Calculated properties

| Compound | Space group | System | Functional | Result | observed |
|---|---|---|---|---|---|
| HoBeSi | P63/mmc | - | r2SCAN | phonon-limited resistivity at 300 K along the best direction in r2SCAN 15.14 μΩ cm; ratio of the highest to the lowest resistivity by direction in r2SCAN 1.32; phonon-limited resistivity at 77 K by Ziman's formula in r2SCAN 1.63 μΩ cm; rise of the phonon-limited resistivity with temperature at 300 K 0.418 % per K; Drude lifetime of the electrons at 300 K in r2SCAN 13.7 fs; plasma energy in r2SCAN 4.65 eV | - |
| rock-salt LaSb | Fm-3m | -1% biaxial strain in the (001) plane | PET-OMat-S (machine-learned potential) | volume 34.5 Å³/atom | unstrained LaSb (Fm-3m): volume = 33.93 Å³/atom (diffraction) |
| Cs$_2$FeO(AsO$_4$) | C222$_1$ | - | r2SCAN+U | density 3.89 g/cm³; energy above competing phases 35 meV/atom | - |
| cubic TiS2 | Fd-3m | - | r2SCAN+D4 | density 3.20 g/cm³; energy above competing phases 15 meV/atom | TiS2 (hexagonal, P-3m1): density = 3.22 g/cm³ |